DFT results

* Ag2BaSiSTe3 (Cm): r2SCAN meta-GGA lowest optical-branch frequency at the BZ center (negative for an imaginary mode) 12.96 cm-1
* CH2P4 (P1): rev-vdW-DF2 formation energy per atom 0.27 eV per atom
* cubic CdS(110)/tetragonal InGaAs2(100) [zincblende (110)] heterojunction: r2SCAN+rVV10 (remark: not checked against measurements) valence band offset (CdS relative to InGaAs2) -1.23 eV, conduction band offset (CdS relative to InGaAs2) 0.05 eV
* CrTi2Ge2 (P4/mbm): r2SCAN meta-GGA shortest Ge–Ge bond length 2.52 Å, NN Cr–Ge separation 2.53 Å, NN Ti–Ge separation 2.57 Å
* C14H12Br2CdN4S2 (P-1): r2SCAN+rVV10 Vzz at the Cd nucleus 4.40 ×10²¹ V/m², EFG asymmetry parameter η at the Cd site 0.64
* TiZn2O4 (P4322), Bi dopant on a Zn site (6-fold site), 1/8 substitution: r2SCAN meta-GGA total spin magnetic moment of the cell 1 Bohr magnetons, maximum local spin moment 0.413 Bohr magnetons
* wurtzite AlN (P63mc), C on N's site next to Ca on Al's site: r2SCAN meta-GGA (remark: C_N–Ca_Al(+4) may not be converged) binding energy Eb for (C_N-Ca_Al)⁺⁴ formed from C_N⁺³ + Ca_Al⁺¹ (energy released on pairing) 3.07 eV
* ZrTeS (R3m): r2SCAN+rVV10 exfoliation energy normalised by in-plane area 16.7 meV Å⁻², E_exf per atom 71 meV per atom, exfoliation energy E_exf referenced to a more stable stacking sequence 18.3 meV Å⁻²
* Ga3AlNAs3 (Pmm2), Ti substituting for Ga (site 3 of 3), 1 in 12: DFT (PBEsol) electronic density of states near the Fermi level (within about 0.4 eV) 0.065 states/eV per atom, near-EF spin polarization 30.22 %, total spin magnetic moment of the cell 0.944 Bohr magnetons, maximum local spin moment 0.490 Bohr magnetons
* Mn2LaCaO6 (Pmn21): r2SCAN+U Ca 3d contribution to N(EF) in states per eV per Ca atom 0.006, La 5d contribution to N(EF) in states per eV per La atom 0.007, La 4f contribution to N(EF) in states per eV per La atom 0.003, Mn 3d contribution to N(EF) in states per eV per Mn atom 0.36, O 2p contribution to N(EF) in states per eV per O atom 0.079
* AgTiHf2N (P4/mmm): r2SCAN meta-GGA Hf 5d electron count per atom (filled states) 2.9, occupied Hf 5d band centre relative to EF -2.37 eV, Ti 3d electron count per atom (filled states) 2.8, occupied Ti 3d band centre relative to EF -1.73 eV, Ag 4d electron count per atom (filled states) 9.6, occupied Ag 4d band centre relative to EF -5.25 eV
* (10-10) NaTb(SO4)2·H2O surface (P3121), terminated by a half layer of H over a half layer of H, O (out of OH) and O, from the bulk band edges: r2SCAN meta-GGA (remark: 4f levels left out) surface ionization potential (IP) 7.26 eV
* SnRhS (P21/c), calculated at 600 K: r2SCAN meta-GGA phonon frequency below which 50% of the heat is carried for a grain size of 100 nm 69 cm-1, phonon frequency below which 90% of the heat is carried for a grain size of 100 nm 125 cm-1
* Ni8Cr (I4/mmm): r2SCAN meta-GGA magnetization M 0.81 μ_B/atom [expt.: Ni8Cr (alloy, Fm-3m): saturation moment per atom = 0.0415 μB (5 K, SQUID magnetometry)]
* epsilon-Bi2O3, electron transport: r2SCAN with spin–orbit coupling max. power factor/τ (T = 600 K) 14 ×10¹⁰ W/(m K² s), max. power factor/τ (T = 900 K) 24 ×10¹⁰ W/(m K² s)
* rock-salt MgO, native Mg interstitial: the study of a defect (r2SCAN, against HSE06's band edges) defect formation enthalpy at mid-gap EF under the growth conditions most favourable to the defect 5.82 eV, ΔEf of the interstitial (EF at mid-gap, μ of the pure element) 5.82 eV
* RbPaOCl4 (C2/m): r2SCAN+rVV10 shifted to the HSE06 gap long-wavelength index of refraction 1.80, ε_inf 3.24, optical constant n at 589 nm 1.84, long-wavelength Δn 0.066, 589 nm birefringence 0.078, Abbe number 31
* Ca2NaIO6 (P21/c), F dopant on an O site, atomic position 4e: 0.26, 0.73, 0.43: r2SCAN with HSE06 band edges PL band width W(300 K) for hole capture by the 0 state 0.77 eV
* 2H-YCuO2 (P63/mmc), +1.6% biaxial strain in the (10-10) plane: PET-OMat-S (machine-learned potential) volume 15.9 Å³/atom
* Al4Au3PdSr2 (P-4m2): PBEsol with spin–orbit coupling Eliashberg coupling constant λ 0.50, percentage of the electron-phonon coupling constant λ from the three lowest branches 35 %, superconducting transition temperature 0.63 K, superconducting critical temperature Tc (anisotropic calculation) 0.70 K, critical temperature Tc estimated with McMillan's equation 0.79 K, Tc (Allen-Dynes) 0.81 K
* K2TaNbO6 (Imm2), +1% biaxial strain in the (010) plane: N12 mean electronic dielectric constant ε∞ 5.080, polarization-averaged long-wavelength refractive index 2.254 [expt.: KTa0.5Nb0.5O3 (alloy): refractive index = 2.275 (film, at 488 nm)]
* La2CaGeO6 (R-3): r2SCAN meta-GGA electron mass m* in the basal (ab) plane 7.2 mₑ, electron effective mass along c 9.0 mₑ
* Mo2Si3C5 (R3m), +2% biaxial strain in the (0001) plane, other dimensions held: PBEsol+DMFT calculated bandgap 0.00 eV
* Bi2Te1.467Se1.533 (R-3m), chemically disordered alloy: HSE06 hybrid DFT calculated bowing parameter b of the energy gap 0.42 eV
* Ru3Ta2Ge2 (R3m): r2SCAN meta-GGA calculated bandgap 0.49 eV
* IrNiMg2O6 (R3): r2SCAN meta-GGA shear modulus G 85 GPa, modulus of elasticity in tension 217 GPa
* Zn8Mg3Sc (R3m): r2SCAN meta-GGA Vzz at the Sc nucleus -0.57 ×10²¹ V/m², EFG asymmetry parameter η at the Sc site 0.00, magnitude of the Sc quadrupole coupling constant 3.01 MHz, highest zero-field quadrupole resonance frequency of the Sc nuclei 0.646 MHz
* MoLa2O6 (P21/c): r2SCAN meta-GGA wavenumber of the highest-lying longitudinal polar phonon 705 cm-1
* Hf2S3Te (P3m1): rVV10 lowest optical-branch frequency at the BZ center (negative for an imaginary mode) 21.41 cm-1
* Hf4CrN5 (R-3m): r2SCAN meta-GGA ratio of the second-largest to the largest principal plasma energy 1, solar absorptance of a flat surface 24 %, light transmittance τv of a layer of thickness 10 nm under daylight illumination 58 %, Q_LSP (−ε′/ε″) at 633 nm 2.71, R(633 nm) 86 %, absolute reflectance anisotropy between polarizations at 633 nm 2 points
* WFe2Ni (I-4m2): r2SCAN meta-GGA magnitude of the W spin magnetic moment with spin-orbit coupling 0.45 Bohr magnetons, magnitude of the Ni spin magnetic moment with spin-orbit coupling 0.19 Bohr magnetons, net spin moment with SOC 3.33 μB per formula unit
* Y3MnAl3Si2 (P-62m): r2SCAN meta-GGA formation energy per atom -0.67 eV per atom